Simulation summary

When Mn2Rh3P [P-3m1] is calculated with DFT (PBEsol), the net spin moment is 1.55 μB per atom. We ran r2SCAN+U+rVV10 on C$_{2}$H$_{10}$Cr$_{2}$N$_{2}$O$_{7}$ [C2/c] and found that its minimum nitrogen–hydrogen bond distance d$_{min}$ is 1.03 Å, its minimum hydrogen–carbon bond distance d$_{min}$ is 1.09 Å and its minimum chromium–oxygen bond distance d$_{min}$ is 1.61 Å. When double perovskite TiCoLa$_{2}$O$_{6}$ (600 K) is calculated with r2SCAN+U, the upper cut-off frequency enclosing 50% of the integrated spectral thermal conductivity κ(ω) is 53 cm⁻¹ and the upper cut-off frequency enclosing 90% of the integrated spectral thermal conductivity κ(ω) is 196 cm⁻¹. When interstitial fluorine (F$_{\mathrm{i}}$) in YSeO$_{3}$F [P2$_{1}$/m] is calculated with r2SCAN with HSE06 band edges, the trap level E$_{t}$ − E$_{v}$ (0/-) is 1.27 eV and the trap depth E$_{c}$ − E$_{t}$ (0/-) is 4.23 eV. We ran r2SCAN with HSE06's shift on amorphous Ge25Si9Se50Te16 (remark: a learned potential made the glass) and found that its refractive index at a wavelength of 1550 nm is 2.722. When CaCoF4 [I41/a] is calculated with r2SCAN+U shifted to the HSE06 gap, the direct absorption edge (α = 1 μm⁻¹) is 5.90 eV, the computed absorption onset energy minus bandgap is 0.02 eV, the direct absorption edge (α = 10 μm⁻¹) is 7.34 eV, the α$_{dir}$(589 nm) is 0.00 per μm and the ideal PCE at 0.5 μm absorber thickness (direct transitions only) is 0.0 %. When electrons in Sr3GaP3 [Cmce] is calculated with HSE06 + spin-orbit coupling, the peak thermoelectric power factor per relaxation time at 600 K is 11 ×10¹⁰ W/(m K² s) and the peak thermoelectric power factor per relaxation time at 900 K is 19 ×10¹⁰ W/(m K² s). We ran r2SCAN meta-GGA on HgAlIO6 [P-31c] and found that its avg. Bader vol. (Hg) is 17.9 Å^3, its avg. Bader vol. (Al) is 3.2 Å^3, its avg. Bader vol. (I) is 8.5 Å^3 and its avg. Bader vol. (O) is 13.3 Å^3. We ran DFT (PBEsol) on half-Heusler SnPdZr (-1% equibiaxial strain in (111)) and found that its V/N is 20.7 Å³/atom. In experiments on unstrained SnPdZr (F-43m), the volume is 21.05 Å³/atom (diffraction). We ran HSE06 hybrid DFT on YTmRb$_{2}$S$_{4}$ [P2/m] (remark: 4f levels left out) and found that its computed smallest valence-to-conduction band separation at the same k-point is 3.24 eV. We ran r2SCAN+rVV10 on InMnBa$_{2}$S$_{5}$ [Cmc2$_{1}$] and found that its avg. Bader vol. (Ba) is 25.4 Å^3, its avg. Bader vol. (Mn) is 11.9 Å^3, its avg. Bader vol. (In) is 16.2 Å^3 and its avg. Bader vol. (S) is 29.3 Å^3. When ZnSnP14 [Pnma] (-1.5% uniaxial strain along [010]) is calculated with HSE06 hybrid DFT, the computed smallest valence-to-conduction band gap at the same k-point is 1.891 eV, the elastic strain energy is 2.691 meV/atom and the σ (uniaxial, tension positive) is -2.778 GPa. In the lab, unstrained ZnSnP14 (Pnma) shows a band gap of 1.6 eV. When conduction-band electrons in ordered Hg$_{0.5}$Cd$_{0.5}$O [R$\bar{3}$m] is calculated with HSE06 + spin-orbit coupling, the Seebeck coefficient (1e+18 cm⁻³ doping, 300 K) is -367 uV/K, the Seebeck coefficient (1e+19 cm⁻³ doping, 300 K) is -180 uV/K and the Seebeck coefficient (1e+20 cm⁻³ doping, 300 K) is -53 uV/K. When Ru$_{5}$TaSi$_{4}$ [P4/mmm] is calculated with GAM, the lowest optical phonon frequency at Γ (imaginary shown as negative) is 69.95 cm⁻¹. We ran the study of a defect (r2SCAN+rVV10, along one configuration coordinate) on nitrogen incorporated on the sulfur sublattice (N$_{\mathrm{S}}$) in orthorhombic GeS [Pnma] and found that its full width at half maximum of the defect emission at 300 K is 0.26 eV and its total Huang-Rhys (HR) factor of the defect centre is 5.7. We ran r2SCAN meta-GGA on ZrO2 [I41/amd] (on the lattice of PbO2) and found that its computed smallest valence-to-conduction band gap at the same k-point is 4.160 eV. In the lab, unstrained ZrO2 (monoclinic, P21/c) shows a smallest direct gap of 5.3 eV (electron energy loss spectroscopy). We ran r2SCAN meta-GGA on ScAuAs$_{2}$O$_{7}$ [C2] and found that its distance to the convex hull is 104 meV/atom, its cohesive energy per atom is 4.65 eV/atom, its ρ is 5.72 g cm⁻³ and its DFT+SOC formation energy is -1.639 eV/atom. When CaZr0.25Hf0.75O3/YScO3 on CaZr0.25Hf0.75O3(001) is calculated with a dielectric-dependent hybrid + spin-orbit coupling, the valence band offset of CaZr$_{0.25}$Hf$_{0.75}$O$_{3}$ with respect to YScO$_{3}$ is -0.582 eV, the computed E$_{g}$(CaZr$_{0.25}$Hf$_{0.75}$O$_{3}$) is 6.508 eV and the computed E$_{g}$(YScO$_{3}$) is 6.516 eV. We ran r2SCAN+rVV10 on Y4AgTe2Se [P2/m] and found that its interband imaginary permittivity ε″ at 3 eV is 6.2 and its interband imaginary permittivity ε″ at 5 eV is 7.7. When O [P4$_{2}$/mnm] (P = 4 GPa) is calculated with HSE06+D3, the maximum site-projected spin moment is 0.830 Bohr magnetons and the optical transition energy (median) is 17.38 eV. When Ge$_{2}$Sb$_{2}$Te$_{5}$(0001) grown on TbAsO$_{4}$(100) is calculated with r2SCAN+rVV10 with HSE06 band edges (remark: 4f levels left out), the valence band offset of Ge$_{2}$Sb$_{2}$Te$_{5}$ with respect to TbAsO$_{4}$ is 4.26 eV and the conduction band offset of Ge$_{2}$Sb$_{2}$Te$_{5}$ with respect to TbAsO$_{4}$ is -1.41 eV. We ran r2SCAN meta-GGA on Fe2CoRh [P4/mmm] and found that its partial DOS of Fe 3d states at E$_{F}$ per eV and Fe atom is 0.87, its partial DOS of Co 3d states at E$_{F}$ per eV and Co atom is 0.16 and its partial DOS of Rh 4d states at E$_{F}$ per eV and Rh atom is 0.33. We ran r2SCAN+U on FeLiP$_{2}$O$_{7}$ [P1] (remark: the magnetic order is undecided) and found that its largest local moment is 3.47 Bohr magnetons, its μ_0M_s is 0.37 T and its energy by which FM order is favored over the best competing order is -1 meV per magnetic atom. Measurements on FeLiP2O7 (P21) find an ordered moment of 4.6 μB (for Fe, at 1.5 K). We ran HSE06 hybrid DFT on CePuCl5 [P21/m] and found that its computed smallest valence-to-conduction band separation at the same k-point is 0.81 eV. We ran r2SCAN, from the optical spectrum on RuCu2Al7 [P4/mnc] and found that its plasma frequency ω$_{p}$ of the free electrons is 3.34 eV. When the orthorhombic ZrCaO$_{3}$ (0 0 1) surface [Pnma] (terminated by 2 O, with O beneath, from the bulk band edges) is calculated with r2SCAN meta-GGA, the valence band maximum below the vacuum level is 6.34 eV. We ran r2SCAN shifted to the HSE06 gap on AlMnY$_{3}$S$_{7}$ [P6$_{3}$] and found that its ordinary refractive index at 589 nm is 2.57 and its RI at 589 nm (along c) is 2.63. When SrScPt [P4/nmm] is calculated with r2SCAN, from the optical spectrum, the plasma frequency ω$_{p}$ of the free electrons is 2.88 eV. We ran r2SCAN+rVV10 on amorphous Hf53Sr47 oxide (remark: a learned potential made the glass; this method failed its lab check; its conductivities tend to be low) and found that its AF thermal conductivity at 300 K is 0.659 W/(m·K) and its thermal diffusivity at 300 K is 0.304 mm²/s. We ran LAK on ScSbSe$_{3}$ [P2$_{1}$/m] (+0.8% equibiaxial strain in (001)) and found that its electron effective mass m* is 0.75 m₀. When Ca$_{2}$AsI(10$\bar{1}$4) grown on HgCdTe$_{2}$(100) [zincblende (110)] is calculated with r2SCAN+rVV10 with HSE06 band edges, the valence band offset of Ca$_{2}$AsI with respect to HgCdTe$_{2}$ is 0.02 eV and the conduction band offset of Ca$_{2}$AsI with respect to HgCdTe$_{2}$ is 1.69 eV. We ran r2SCAN meta-GGA on TiPdZn [Ama2] and found that its unscreened plasma frequency is 2.56 eV, its rms electron group velocity at E$_{F}$ is 3.01 ×10⁵ m/s, its λ × ρ$_{0}$ is 23.1 ×10⁻¹⁶ Ω m², its lowest plasma frequency ω$_{p}$ is 1.74 eV, its largest intraband plasma frequency is 3.29 eV and its ρλ along the most favorable axis is 14.5 ×10⁻¹⁶ Ω m².